Simulation summary

compound & symmetry & case & experiment & theory & result \\
\hline
Ga$_2$In$_2$S$_3$Se & Pm & - & - & DFT (PBEsol) & bulk elastic modulus 36 GPa \\
chalcopyrite InLiTe$_2$ & - & - & - & DFT (PBEsol) & bulk elastic modulus 26 GPa \\
CsEuZnO3 & Cmcm & - & - & the Hubbard-I limit (on PBEsol, with multiplets scaled to measurement) & CT energy (filled bands → 4f) 2.87 eV; valency of the lanthanide ion within Hubbard-I 3 \\
KVO$_5$Te & Pna2$_1$ & - & - & r2SCAN meta-GGA & self-trapping energy of the electron polaron 0.93 eV; energy of the self-trapped electron level below the conduction band edge 1.95 eV; depth of the self-trapped electron level on V 1.95 eV \\
zinc-blende CdTe & - & under uniaxial strain of -3% in the [111] direction, other dimensions fixed & unstrained CdTe (F-43m): electron mass = 0.11 m_e (density-of-states) & DFT (PBE) & effective mass of electrons 0.07 mₑ \\
CsSiBr$_3$ & R3m & - & - & r2SCAN meta-GGA & atomic volume 36.4 Å³/atom \\
Heusler SnMnCo$_2$ & - & double counting: fixed, kelvin: 600 & - & PBEsol+DMFT at 600 K with a fixed double counting, paramagnetic & energy gap from paramagnetic DMFT 0.0 eV; largest long-lived local moment along one axis in paramagnetic DMFT 3.6 μ_B; max. local √⟨m_z²⟩ (DMFT) 3.71 μ_B \\
BeYKSe$_3$ & Cmcm & - & - & HSE06 hybrid DFT & calculated energy gap 2.90 eV \\